Calculated properties

kesterite-type SnZnCu2S4, (001) in-plane biaxial strain of +1.2%
functional: PET-OMat-S (machine-learned potential)
cell volume per atom: 20.5 Å³/atom
measured: unstrained SnZnCu2S4 (I-4): volume = 20.02 Å³/atom (293 K, diffraction)

PbRb2Cl2F4 [I4/mmm, #139]
functional: r2SCAN+rVV10
cell volume per atom: 26.3 Å³/atom

C8H18As2O4 [C2/m, #12], under 1 GPa
functional: r2SCAN+D3(BJ)
cell volume per atom: 9.6 Å³/atom

Ga5InB2P8 [R3m, #160]
functional: DFT (PBEsol)
cell volume per atom: 18.5 Å³/atom

SnGa4Sb2Se [I-42m, #121]
functional: HSE06 hybrid DFT
cell volume per atom: 28.0 Å³/atom

Ta3SiBi2 [P1, #1]
functional: r2SCAN+rVV10
cell volume per atom: 23.1 Å³/atom

CaYRu2In4 [Amm2]
functional: r2SCAN meta-GGA
cell volume per atom: 21.9 Å³/atom

SnCoO4 [P2/m, #10]
functional: r2SCAN+U+rVV10
cell volume per atom: 10.5 Å³/atom